DFT-r2SCAN gives Fe<sub>3</sub>Rh<sub>4</sub>Cu (R-3m, No. 166) a modulus of rigidity (G) of 92.3 GPa, a modulus of elasticity of 242 GPa, a Poisson's ratio of 0.31, a theoretical density of 10.1 g cm⁻³, a bulk modulus B of 216 GPa and a Ranganathan–Ostoja-Starzewski anisotropy index of 0.79.
DFT-r2SCAN gives FePd<sub>3</sub>Pt<sub>4</sub> (I4/mmm, No. 139) a modulus of rigidity (G) of 83.2 GPa, a modulus of elasticity of 222 GPa, a Poisson's ratio of 0.34, a theoretical density of 16.2 g cm⁻³, a bulk modulus B of 224 GPa and a Ranganathan–Ostoja-Starzewski anisotropy index of 0.48.
r²SCAN+rVV10 predicts that Ca(SH)Br (P6<sub>3</sub>mc, No. 186) has a modulus of rigidity (G) of 8 GPa and a modulus of elasticity of 21 GPa.
DFT-r2SCAN predicts that Ag<sub>2</sub>TiTe<sub>3</sub>O<sub>12</sub> (C2/m, No. 12) has a modulus of rigidity (G) of 82.6 GPa, a modulus of elasticity of 205 GPa, a Poisson's ratio of 0.24, a theoretical density of 5.35 g cm⁻³, a bulk modulus B of 132 GPa and a Ranganathan–Ostoja-Starzewski anisotropy index of 0.21.
DFT-r2SCAN predicts that La<sub>2</sub>Mg<sub>6</sub>In<sub>3</sub> (P-62m, No. 189) has a modulus of rigidity (G) of 17.6 GPa, a modulus of elasticity of 46.5 GPa, a Poisson's ratio of 0.32, a theoretical density of 4.30 g cm⁻³, a bulk modulus B of 43.3 GPa and a Ranganathan–Ostoja-Starzewski anisotropy index of 1.0.
When Mg3Sb2 (P-3m1) is measured, the shear modulus is 15.7 GPa (resonant ultrasound spectroscopy), the Young's modulus is 41 GPa (approximate value) and the density is 3.99 g/cm³. When Mg3Sb2 (trigonal CaAl2Si2-type, P-3m1) is measured, the bulk modulus is 38 GPa (300 K, equation of state fit to powder XRD). r²SCAN+rVV10 predicts that Mg<sub>3</sub>Sb<sub>2</sub> (R-3c, No. 167) has a modulus of rigidity (G) of 21.9 GPa, a modulus of elasticity of 55.6 GPa, a Poisson's ratio of 0.27, a theoretical density of 3.87 g cm⁻³, a bulk modulus B of 37.2 GPa and a Ranganathan–Ostoja-Starzewski anisotropy index of 0.69.
r²SCAN+rVV10 predicts that Sr<sub>2</sub>AsH (P2<sub>1</sub>/c, No. 14) has a modulus of rigidity (G) of 24.3 GPa, a modulus of elasticity of 60.0 GPa, a Poisson's ratio of 0.24, a theoretical density of 4.05 g cm⁻³, a bulk modulus B of 36.3 GPa and a Ranganathan–Ostoja-Starzewski anisotropy index of 0.44.
DFT-r2SCAN predicts that PdAu<sub>2</sub>In<sub>6</sub> (Immm, No. 71) has a modulus of rigidity (G) of 26.2 GPa, a modulus of elasticity of 70.6 GPa, a Poisson's ratio of 0.35, a theoretical density of 9.57 g cm⁻³, a bulk modulus B of 78.0 GPa and a Ranganathan–Ostoja-Starzewski anisotropy index of 0.11.
r²SCAN+rVV10 gives MoSeS (P-3m1) a modulus of rigidity (G) of 36.9 GPa, a modulus of elasticity of 90.1 GPa, a Poisson's ratio of 0.22, a theoretical density of 5.93 g cm⁻³, a bulk modulus B of 39.8 GPa and a Ranganathan–Ostoja-Starzewski anisotropy index of 4.8.
DFT-r2SCAN gives NbCoAu (Cmcm, No. 63) a modulus of rigidity (G) of 62.3 GPa, a modulus of elasticity of 168 GPa, a Poisson's ratio of 0.34, a theoretical density of 12.6 g cm⁻³, a bulk modulus B of 177 GPa and a Ranganathan–Ostoja-Starzewski anisotropy index of 0.69.
DFT-r2SCAN gives Ti<sub>2</sub>As (I4/mmm, No. 139) a modulus of rigidity (G) of 66.2 GPa, a modulus of elasticity of 172 GPa, a Poisson's ratio of 0.30, a theoretical density of 5.94 g cm⁻³, a bulk modulus B of 143 GPa and a Ranganathan–Ostoja-Starzewski anisotropy index of 0.63.
DFT-r2SCAN predicts that Al<sub>2</sub>(CN<sub>2</sub>)C (P-4m2, No. 115) has a modulus of rigidity (G) of 40 GPa and a modulus of elasticity of 108 GPa.
r²SCAN+rVV10 gives WMoSe3S (P-6m2) a modulus of rigidity (G) of 37.7 GPa, a modulus of elasticity of 91.4 GPa, a Poisson's ratio of 0.21, a theoretical density of 7.60 g cm⁻³, a bulk modulus B of 39.3 GPa and a Ranganathan–Ostoja-Starzewski anisotropy index of 4.7.
DFT-r2SCAN predicts that PtCuZn3Sn2 (P63/mmc) has a modulus of rigidity (G) of 37.9 GPa, a modulus of elasticity of 101 GPa, a Poisson's ratio of 0.33, a theoretical density of 9.34 g cm⁻³, a bulk modulus B of 101 GPa and a Ranganathan–Ostoja-Starzewski anisotropy index of 0.31.
DFT-r2SCAN predicts that Ti<sub>4</sub>WGe<sub>3</sub> (I4/mcm, No. 140) has a modulus of rigidity (G) of 87.2 GPa, a modulus of elasticity of 222 GPa, a Poisson's ratio of 0.27, a theoretical density of 7.84 g cm⁻³, a bulk modulus B of 164 GPa and a Ranganathan–Ostoja-Starzewski anisotropy index of 0.69.
DFT-r2SCAN predicts that Ta<sub>4</sub>GeB (P4/mcc, No. 124) has a modulus of rigidity (G) of 148 GPa and a modulus of elasticity of 365 GPa.